Computed values

Within r2SCAN with HSE06 band edges, a C_P center in tetragonal Ca4GeP4 [#137] (optimal growth conditions for forming the defect) (remark: further charges may be stable) is found to have an energy of formation for net charge +3 with the electron chemical potential at the VBM of 2.86 eV, an energy of formation for net charge +2 with the electron chemical potential at the VBM of 2.75 eV, an energy of formation for net charge +1 with the electron chemical potential at the VBM of 2.97 eV, an energy of formation for net charge 0 with the electron chemical potential at the VBM of 3.08 eV and an energy of formation for net charge -1 with the electron chemical potential at the VBM of 3.73 eV.
Within DD-RSH-CAM, a Cd_Cu center in tetragonal Cu2ZnI4 [#121] (1 of 10 replaced) is found to have a calculated maximum bandgap in the neighbourhood of the Fermi energy of 2.259 eV, a calculated energy of the lowest unoccupied state relative to the highest occupied state of 1.227 eV, a net spin magnetization integrated over the cell of 1 Bohr magnetons and a maximum local spin moment of 0.385 Bohr magnetons. In experiments on Cu2ZnI4 (I-42m), the band gap is 3.1 eV (film, optical absorption).
Within DFT (r2SCAN), the (100) face of inverse perovskite rubidium auride oxide is found to have a surface energy per unit area of 0.20 J/m2.
Nb2Ni3Ru3 [Pmmm] was studied in DFT (r2SCAN), where its E_f equals -0.23 eV per atom.
Within DFT (r2SCAN), monoclinic Zr2Pd2Zn3 [#12] is found to have a reflectance at 450 nm of 49 %, a reflectance at 550 nm of 52 %, a reflectance at 633 nm of 55 % and a reflectance at 650 nm of 57 %.
orthorhombic CsRbAgCl4 [#63] was studied in r2SCAN+rVV10, where its size of the Rb NMR quadrupolar coupling C_Q equals 1.46 MHz, its highest-frequency Rb NQR line equals 0.730 MHz, its EFG V_zz (Ag) equals -5.55 ×10²¹ V/m² and its EFG asymmetry (Ag) equals 0.01.
Y2CoNi3Si4 [P-4m2] was studied in PET-OMat-S (machine-learned potential), where its bulk elastic modulus equals 138 GPa.
Within r2SCAN + spin-orbit coupling, monoclinic Ca2(OH)2IBr [#8] is found to have a magnitude of the valence-band spin splitting of 4 meV, a VB spin-splitting coefficient α of 0.10 eV Å and a CB spin splitting of 0.00 meV.
tetragonal Ti4WIr3 [#139] was studied in PBEsol + spin-orbit coupling, where its Drude plasma energy equals 3.5 eV, its root-mean-square Fermi velocity equals 0.34 ×10⁶ m/s, its N_↑(E_F) + N_↓(E_F) equals 0.59 per eV per atom, its electron–phonon coupling constant λ equals 0.45, its transport EPC parameter equals 0.48 and its λ_tr-weighted median phonon energy equals 13 meV.
Within rMS-RPBEl, rhombohedral V6AgSe8 [#148] is found to have a mean atomic volume of 19.4 A^3/atom.
Within DFT (r2SCAN), the (111) surface of SrB4O7 [Pmn21] is found to have a surface energy per unit area of 1.18 J/m2.
Within DFT (r2SCAN), monoclinic Ti3Ni2Rh2 [#12] is found to have an electronic density of states at the Fermi level N(E_F) of 0.74 per eV per atom.
Within r2SCAN+rVV10, SbF5 [C2/c] is found to have an average on-site force constant of Sb of 777 N/m and an average on-site force constant of F of 175 N/m.
Within hybrid DFT (HSE06), orthorhombic CuCoPdS4 [#74] is found to have a calculated band gap E_g of 0.39 eV.
HgScOSe [C2/m] was studied in DFT (r2SCAN), where its lowest Γ-point phonon frequency excluding acoustic modes (imaginary reported as negative) equals 15.68 cm^-1, its average high-frequency dielectric constant equals 8.328 and its directionally averaged long-wavelength refractive index equals 2.886.
monoclinic K3Sc2VSe6 [#12] was studied in r2SCAN+rVV10, where its mean atomic volume equals 24.9 A^3/atom.
Within r2SCAN+rVV10 shifted to the HSE06 gap, triclinic Li2PbThBr8 [#2] is found to have an E_onset (direct absorption, α = 1/μm) of 4.54 eV, a calculated blueshift of the absorption onset from the bandgap of 0.24 eV, an E_onset (direct absorption, α = 10/μm) of 4.82 eV, an α at 589 nm (direct transitions only) of 0.00 per μm and an ideal solar cell efficiency for a 0.5 μm thick absorber with direct absorption only of 0.0 %.
rhombohedral Ac2Ge2Te [#166] was studied in r2SCAN+D4, where its calculated band gap E_g equals 0.00 eV.
Within r2SCAN+rVV10 with HSE06 band edges, a Va_H center in triclinic C20H10BF2N3S4 [#2] (Wyckoff position 2i (0.34, 0.01, 0.49)) is found to have an emission linewidth at room temperature for hole capture by the -1 charge state of 0.60 eV.
tetragonal SrPdSnGe2 [#107] was studied in DFT (r2SCAN), where its volume-normalized absorption cross section of a small nanosphere in water (400–700 nm) equals 16 μm²/μm³ and its volume-normalized absorption cross section of a small nanosphere in water (700–1350 nm) equals 5.9 μm²/μm³.
Within DFT (r2SCAN), monoclinic Ag4RhF7 [#12] is found to have a mean atomic volume of 14.0 A^3/atom.
cubic In2Rh2O7 [#227] was studied in DFT (r2SCAN), where its bulk/shear modulus ratio equals 2.77, its longitudinal wave speed c_L equals 6.57 km s⁻¹, its S-wave velocity V_S equals 3.25 km s⁻¹, its average elastic wave velocity v_m equals 3.64 km s⁻¹, its Debye characteristic temperature equals 485 K and its lower limit of lattice thermal conductivity equals 1.5 W/(m·K).
orthorhombic Sr3Pd2Au2Ge4 [#71] was studied in DFT (r2SCAN), where its volume-normalized absorption cross section of a small nanosphere in water (400–700 nm) equals 25 μm²/μm³ and its volume-normalized absorption cross section of a small nanosphere in water (700–1350 nm) equals 10 μm²/μm³.
Within r2SCAN+rVV10, amorphous As38Ge13Se49 (remark: a learned potential made the glass) is found to have an electronic dielectric constant of 8.39 and a total static dielectric constant of 12.2.
Within DFT (r2SCAN), monoclinic SrMgGe2O6 [#15] is found to have a G of 58.4 GPa, a tensile modulus of 148 GPa, a Poisson's ratio ν of 0.27, a D_calc of 4.68 g/cm³, a modulus of hydrostatic compression of 106 GPa and an A^U of 0.09.
tetragonal Ba2As [#139] (+3% (100) biaxial strain, out-of-plane dimension fixed) was studied in DFT (r2SCAN), where its lowest Γ-point phonon frequency excluding acoustic modes (imaginary reported as negative) equals -37.52 cm^-1.
Within hybrid DFT (HSE06), tetragonal Li3PTe4 [#121] is found to have a calculated minimum direct band gap of 1.857 eV.
Within DFT (r2SCAN), orthorhombic Zr3RuO [#63] is found to have an E_f of -1.43 eV per atom.
Within r2SCAN+rVV10, monoclinic Na2TmYTe4 [#10] is found to have a mean atomic volume of 30.7 A^3/atom.
Within DFT (r2SCAN), ScZrPt [Pnma] is found to have a net magnetic moment μ of 0.00 μB/atom.
Within r2SCAN+rVV10, CuBr(100)/ZnSiAs2(100), fit 3 is found to have a shortest cross-interface distance d_min of 2.28 Å.
Nb2Al [I4/mmm] was studied in rev-vdW-DF2, where its lowest Γ-point phonon frequency excluding acoustic modes (imaginary reported as negative) equals 177.5 cm^-1.